Computed values

monoclinic C₁₈H₁₃BrO₂S (P2₁) by r2SCAN+rVV10 => Bader partial charge averaged over C sites 0.06 e, Bader partial charge averaged over H sites 0.07 e, Bader partial charge averaged over O sites -1.18 e, Bader partial charge averaged over S sites 0.36 e, Bader partial charge averaged over Br sites -0.06 e
monoclinic HgBe₄SeTe₄ (Cm), under an applied pressure of 4.5 GPa by HSE06 hybrid DFT => atomic volume 22 A^3/atom
monoclinic V₅Te₄ (C2/m), at T = 300 K by r2SCAN meta-GGA => 50% quantile of the κL-weighted phonon frequency distribution 51 cm^-1, 90% quantile of the κL-weighted phonon frequency distribution 92 cm^-1
4H-SiC (P6₃mc), under an applied pressure of 15 GPa by DFT (PBEsol) => atomic volume 10 A^3/atom; vs measured: SiC (24-layer polytype, R3m) at ambient pressure: volume 10.37 Å³/atom (diffraction)